Computed values

Pb3CuHf5 in P6_3/mcm, No. 193
functional: DFT-r2SCAN
heat of formation: -0.2 eV per atom

TlAs2O6 in P-31m, No. 162
functional: r2SCAN + SOC
S_undoped(900 K): -625 μV/K

alpha-quartz silicon(IV) oxide, sulfur-on-oxygen substitution paired with a missing silicon atom
functional: DFT-HSE06
remark: S_O–v_Si(-4) may not be converged
metastable (3−/4−) defect level above the top of the valence band: 6.52 eV
metastable (3−/4−) defect level below the bottom of the conduction band: 1.27 eV

SnAg4Br6 in Cm, No. 8
functional: r2SCAN+rVV10
ΔE_hull: 35 meV atom⁻¹
crystal binding energy relative to isolated atoms: 2.78 eV per atom
volumetric mass density: 5.90 g/cm3
SOC-corrected formation energy: -0.501 eV per atom

(11-20) Ga2Fe3 surface in R-3m, No. 166, 4.0 Å thick film
functional: DFT-PBEsol
nearest-neighbor distance averaged over all atoms: 2.394 Å
geometric slab thickness excluding atomic radii: 2.758 Å
separation of the closest pair of atoms: 2.349 Å

platinum digermanide in Pnnm, No. 58, uniaxial strain ε = +3.6% along [001]
functional: HSE12
DOS near E_F (about ±0.2 eV): 0.281 states/eV per atom
E(ε) − E(0): 7.868 meV atom⁻¹
uniaxial stress (+ tensile, − compressive): 3.216 GPa

Mo5Ti2Ta in P4_2/mmc, No. 131
functional: DFT-r2SCAN
heat of formation: -0.1 eV per atom

In2Ca5As6 in Pbam, No. 55
functional: r2SCAN+rVV10
ΔE_hull: 0.0 meV atom⁻¹
crystal binding energy relative to isolated atoms: 3.79 eV per atom
volumetric mass density: 4.49 g/cm3

I4/mmm Hf3Te2(001) on P42/mmc PtS(110)
functional: r2SCAN+rVV10 with HSE06 band edges
remark: this method failed a lab check: a barrier's change between two metals on one substrate
Schottky barrier to the conduction band: 1.06 eV
Schottky barrier to the valence band: 0.51 eV

BiY3O6 in R-3, No. 148, conduction-band electrons
functional: HSE06 + SOC
remark: The electrons are so heavy that they may hop rather than move in bands, which the calculation assumes
Seebeck coefficient at 300 K and a carrier concentration of 1e+18 cm⁻³: -718 μV/K
Seebeck coefficient at 300 K and a carrier concentration of 1e+19 cm⁻³: -520 μV/K
Seebeck coefficient at 300 K and a carrier concentration of 1e+20 cm⁻³: -322 μV/K
Seebeck coefficient at 300 K and a carrier concentration of 1e+21 cm⁻³: -124 μV/K

diantimony triselenide in P2_1/c, No. 14
functional: r2SCAN+rVV10 and r2SCAN
electron polaron coupling constant α: 0.643
electron polaron stabilization energy: 13 meV
polaron-renormalized electron effective mass: 0.42 m_e
Fröhlich polaron coupling constant for holes: 0.797
stabilisation energy of the hole polaron: 16 meV
m* (hole polaron): 0.62 m_e

C6H14F2N2O10Sn2 in P-1, No. 2
functional: TASK
remark: doubtful
orientationally averaged effective hole mass (harmonic average): 2.816 m_e

PtNi6Fe in P-6m2, No. 187
functional: DFT-r2SCAN
J_s: 1.03 T
electron spin polarisation at ε_F: -74 %

NaFePO4F in Pbcn, No. 60
functional: r2SCAN+U
atomic volume: 13 Å3/atom
expt.: volume = 12.87 Å³/atom (293 K, diffraction)

ordered Zr0.2Ti0.8Se2 in P-3m1, No. 164, pressure: 3 GPa
functional: optB86b-vdW
DOS near E_F (about ±0.4 eV): 0.372 states/eV per atom

non-crystalline Si0.61Zr0.39O2
functional: r2SCAN+rVV10
remark: a learned potential made the glass
specific mass: 3.36 g/cm3